Within r2SCAN+U+rVV10, CdInVCl$_{6}$ [C2] is found to have a volume of 27 Å³ per atom.
Within r2SCAN+rVV10, for the best-conducting or the mean polarisation, La$_{4}$SbTe$_{2}$ [I$\bar{4}$2d] (remark: above a zero of ε1 at 0.13 eV that is too damped to count) is found to have an energy of the lowest plasmon for the best-conducting or the mean polarisation of 2.15 eV.
Sr$_{2}$La$_{2}$HgZnTl$_{2}$ [P$\bar{4}$m2] was studied in r2SCAN, where its energy of formation equals -0.5 eV per atom.
monoclinic Rb₂Ca₂US₆ [C2/m, monoclinic] was studied in r2SCAN+rVV10, where its hole mass (along b) equals 1.9 m_e, its hole mass (at 7° from the normal to the bc plane) equals 2.3 m_e and its hole mass (at 7° from c) equals 4.8 m_e.
AgSbTeSe [Cm] was studied in r2SCAN+rVV10, where its energy of formation equals -0.1 eV per atom.
Pd$_{3}$Au$_{2}$Sb$_{2}$ [C2/m] was studied in r2SCAN, where its field gradient Vzz (Sb) equals -5.36 ×10²¹ V/m², its field gradient's asymmetry (Sb) equals 0.37, its quadrupole coupling size (Sb) equals 70.4 MHz and its highest NQR line (Sb) equals 20.6 MHz.
1T-VSe2 [P-3m1] was studied in PBEsol, where its elastic constant C33 equals 27.9 GPa, its elastic constant C44 equals 14.2 GPa and its elastic constant C66 equals 57.7 GPa.
Within r2SCAN with spin–orbit coupling, SrGaAsO [P6$_{3}$mc] is found to have a undoped Seebeck coefficient (900 K) of -620 μV/K.
Within PBEsol+SOC, CrCo2Ge [P4/mmm] is found to have a density of states within about 0.2 eV of the Fermi level of 0.511 states/eV per atom, a largest spin moment on one atom of 2.070 μB and a largest orbital moment on one atom, in size of 0.020 μB.
Within r2SCAN+rVV10, CeNb2Sb4 [P4/mmm] is found to have a volume of 26 Å³ per atom.
Within r2SCAN, BaPtTeO$_{6}$ [P312] is found to have a powder d of 1.74 pm/V, a largest d with pump and harmonic polarised alike of 2.52 pm/V and a Miller ratio of 0.063 pm/V.
Within PBEsol, Ti$_{2}$PdAg [Fm$\bar{3}$m] is found to have an elastic constant C44 of 38.37 GPa.
Within HSE06 with spin–orbit coupling, conduction electrons in Cu$_{9}$SbAs$_{2}$S$_{12}$ [I$\bar{4}$2m] is found to have a highest power factor over relaxation time (300 K) of 5.0 ×10¹⁰ W/(m K² s), a highest power factor over relaxation time (600 K) of 14 ×10¹⁰ W/(m K² s) and a highest power factor over relaxation time (900 K) of 25 ×10¹⁰ W/(m K² s).
Within r2SCAN, WRh$_{2}$Pt$_{6}$ [P4$_{2}$/mnm] is found to have a shear modulus of 112 GPa, a Young's modulus of 297 GPa, a Poisson ratio of 0.32, a density of 19.3 g/cm³, a hydrostatic bulk modulus of 282 GPa and a universal anisotropy index of 0.18.
Within r2SCAN+U, CsMg$_{4}$Mn$_{6}$O$_{15}$ [Im$\bar{3}$m] is found to have a unscreened plasma energy of free electrons of 2.36 eV, a lowest plasmon of 1.32 eV, a width of clear window above plasmon of 0.00 eV, a sunlight absorbed by an opaque piece of 76 %, a daylight through a 10 nm film of 89 % and a mean interband ε2 from 800 to 2500 nm of 4.0.
Within r2SCAN+rVV10, Tl$_{2}$MgCl$_{3}$F [Immm] is found to have an electrons per atom (filled shells, F 2p) of 5.8 and a band centre from the valence band top (filled shells, F 2p) of -3.72 eV.
C$_{8}$H$_{20}$N$_{6}$O$_{4}$S$_{2}$ [P$\bar{1}$] was studied in r2SCAN+rVV10, where its shear modulus equals 9.8 GPa, its Young's modulus equals 24.8 GPa, its Poisson ratio equals 0.27, its density equals 1.55 g/cm³, its hydrostatic bulk modulus equals 16.5 GPa and its universal anisotropy index equals 1.4.
Hg$_{2}$Mg$_{3}$S$_{2}$Te$_{3}$ [Imm2] was studied in PET-MAD-S 1.6 (machine-learned potential), where its bulk modulus equals 44 GPa.
Mg$_{3}$NiO$_{4}$ [Cmmm] was studied in PBEsol+U, where its largest spin moment on one atom equals 1.733 μB.
Within r2SCAN, RbUOsO$_{6}$ [Imma] is found to have a mean spins with what they induce (Os) of 2.26 μB.
Within r2SCAN+rVV10 and r2SCAN, KLaGeSe$_{4}$ [P2$_{1}$] is found to have an elastic constant (C11) of 56.0 GPa, an elastic constant (C12) of 14.0 GPa, an elastic constant (C13) of 12.7 GPa, an elastic constant (C22) of 50.1 GPa, an elastic constant (C23) of 10.1 GPa and an elastic constant (C33) of 35.1 GPa.
Within PBEsol+DMFT at 600 K with a fixed double counting, Co$_{4}$NiIr$_{5}$ [Amm2] (double counting: fixed, bands: pbesol, kelvin: 600) is found to have a magnetic ions' share of the states at the poorer edge of the gap by DMFT, taken as 0 if there is no gap or a wide band sets it of 0.00 %.
strontium pyrotantalate [Cmc2$_{1}$] (ε$_{biax}$ = +3% in the (001) plane, all other strains zero) was studied in HSE06, where its computed band gap equals 4.3 eV. As measured, unstrained Sr2Ta2O7 (Cmcm) has a band gap of 4.6 eV.
A (11$\bar{2}$0)-oriented surface of potassium nickel trichloride [P6$_{3}$cm] (KCl termination above 2 Cl, from the bulk band edges) was studied in r2SCAN+U, where its surface ionization energy equals 6.5 eV.